Calculated properties

crystal	space group	method	remark	result	experimental value
Lu2O5Ru	C2/c	r²SCAN	-	largest atomic moment 1.15 μB; magnetisation 0.00 T; lead of parallel spins over the best other order -10 meV per magnetic atom	-
Pb7Ni8ZrI8O48	C2	HSE06	the magnetic order is undecided	largest atomic moment 1.71 μB; magnetisation 0.00 T; lead of parallel spins over the best other order -1 meV per magnetic atom	-
C2FeSc	P63/mmc	r²SCAN	-	largest atomic moment 2.33 μB; magnetisation 0.68 T; size of the spin polarisation at Fermi level 34 %; lead of parallel spins over the best other order 23 meV per magnetic atom	-
FePt2SbO8	P2	r²SCAN+U	-	largest atomic moment 3.96 μB; magnetisation 0.00 T; lead of parallel spins over the best other order -13 meV per magnetic atom	-
CrHfSn2	Cmmm	r²SCAN	-	largest atomic moment 3.02 μB; magnetisation 0.00 T; size of the spin polarisation at Fermi level 0.00 %; lead of parallel spins over the best other order -186 meV per magnetic atom	-
Bi2Ga4Mn13O28Si2	C2/m	r²SCAN+U	the magnetic order is undecided	largest atomic moment 4.30 μB; magnetisation 0.10 T; lead of parallel spins over the best other order -47 meV per magnetic atom	-
Lu2MnTiO6	P21/c	r²SCAN+U	-	largest atomic moment 4.15 μB; magnetisation 0.00 T; lead of parallel spins over the best other order -2 meV per magnetic atom	-
Fe3InO6	Pc	HSE06	-	largest atomic moment 3.96 μB; magnetisation 0.00 T; lead of parallel spins over the best other order -189 meV per magnetic atom	-
CoGa2LiNi4	R-3m	PBEsol	the magnetic order is undecided	largest atomic moment 1.41 μB; magnetisation 0.00 T; size of the spin polarisation at Fermi level 0.00 %; lead of parallel spins over the best other order -1 meV per magnetic atom	-
IrMn2	I4/mmm	r²SCAN	-	largest atomic moment 3.71 μB; magnetisation 0.00 T; size of the spin polarisation at Fermi level 0.00 %; lead of parallel spins over the best other order -348 meV per magnetic atom	-
Ba2ScIrO6	Fm-3m	r²SCAN	-	largest atomic moment 0.82 μB; magnetisation 0.17 T; size of the spin polarisation at Fermi level 100 %; lead of parallel spins over the best other order 39 meV per magnetic atom	-
GeMnN5Si2	C2/m	r²SCAN	-	largest atomic moment 3.08 μB; magnetisation 0.00 T; lead of parallel spins over the best other order -231 meV per magnetic atom	-
O48Pb15TiZr16	P1	r²SCAN	the magnetic order is undecided	largest atomic moment 1.13 μB; magnetisation 0.02 T; lead of parallel spins over the best other order 0.0 meV per magnetic atom	-
CaIrO3	Cmcm	HSE06	the magnetic order is undecided	largest atomic moment 0.48 μB; magnetisation 0.00 T	saturation moment per atom = 0.008 μB (polycrystal, 5 K, SQUID magnetometry)
FeNb2O7	P-1	r²SCAN+U+rVV10	-	largest atomic moment 3.93 μB; magnetisation 0.00 T; lead of parallel spins over the best other order -89 meV per magnetic atom	-
Ga2N3Re	Cmc21	r²SCAN	-	largest atomic moment 0.56 μB; magnetisation 0.00 T; lead of parallel spins over the best other order -54 meV per magnetic atom	-
MnP-type AsFe	-	r²SCAN	-	largest atomic moment 2.02 μB; magnetisation 0.00 T; size of the spin polarisation at Fermi level 0.00 %; lead of parallel spins over the best other order -148 meV per magnetic atom	ordered moment = 0.5 μB (MnP type, for Fe, double-helical magnetic order)
Ba3O9RuSn2	P4/mmm	r²SCAN	the magnetic order is undecided	largest atomic moment 1.19 μB; magnetisation 0.12 T; size of the spin polarisation at Fermi level 84 %; lead of parallel spins over the best other order 0.0 meV per magnetic atom	-
BaFe12O19	P63/mmc	r²SCAN+U	-	largest atomic moment 3.96 μB; magnetisation 0.66 T; lead of parallel spins over the best other order -231 meV per magnetic atom	ordered moment = 4.27 μB (single crystal, for Fe, 4 K, single-crystal neutron diffraction), saturation magnetisation = 0.48 T (hexagonal, 300 K)
CrO8Ti2V2	P1	r²SCAN+U	-	largest atomic moment 2.42 μB; magnetisation 0.00 T; lead of parallel spins over the best other order -17 meV per magnetic atom	-
Co4MnO8	P21/c	HSE06	-	largest atomic moment 2.55 μB; magnetisation 0.00 T; lead of parallel spins over the best other order -27 meV per magnetic atom	-
BaInO3	Pm-3m	r²SCAN	-	largest atomic moment 0.33 μB; magnetisation 0.15 T; size of the spin polarisation at Fermi level 100 %; lead of parallel spins over the best other order 20 meV per magnetic atom	-
hcp Sc	P63/mmc	r²SCAN+rVV10	-	largest atomic moment 0.45 μB; magnetisation 0.32 T; size of the spin polarisation at Fermi level 16 %; lead of parallel spins over the best other order 14 meV per magnetic atom	-
CoOsGe2	P21	r²SCAN	-	largest atomic moment 1.26 μB; magnetisation 0.00 T; lead of parallel spins over the best other order -12 meV per magnetic atom	-
Mg2O9OsTl3	P-3c1	HSE06	the magnetic order is undecided	largest atomic moment 1.40 μB; magnetisation 0.00 T	-
Mo3N6Ti2	P63/mcm	r²SCAN	the magnetic order is undecided	largest atomic moment 0.19 μB; magnetisation 0.07 T; size of the spin polarisation at Fermi level 21 %; lead of parallel spins over the best other order 2 meV per magnetic atom	-
CuMnRh4Sr4	P2/m	r²SCAN	-	largest atomic moment 3.71 μB; magnetisation 0.00 T; size of the spin polarisation at Fermi level 0.00 %; lead of parallel spins over the best other order -69 meV per magnetic atom	-
GaSnV2	I4/mmm	r²SCAN	-	largest atomic moment 2.43 μB; magnetisation 0.00 T; size of the spin polarisation at Fermi level 0.00 %; lead of parallel spins over the best other order -290 meV per magnetic atom	-
Ni5RuPt5Cu	Pmmm	r²SCAN	-	largest atomic moment 1.78 μB; magnetisation 0.60 T; size of the spin polarisation at Fermi level 55 %; lead of parallel spins over the best other order 7 meV per magnetic atom	-
AgCu3O4	Cmmm	r²SCAN	the magnetic order is undecided	largest atomic moment 0.46 μB; magnetisation 0.13 T; size of the spin polarisation at Fermi level 6 %	-
Mn11GaGe11O33(BO3)	P1	r²SCANh	the magnetic order is undecided	largest atomic moment 4.21 μB; lead of parallel spins over the best other order -16 meV per magnetic atom	-
ScMn3P3	P-31m	r²SCAN+rVV10	-	largest atomic moment 3.68 μB; magnetisation 0.00 T; lead of parallel spins over the best other order -296 meV per magnetic atom	-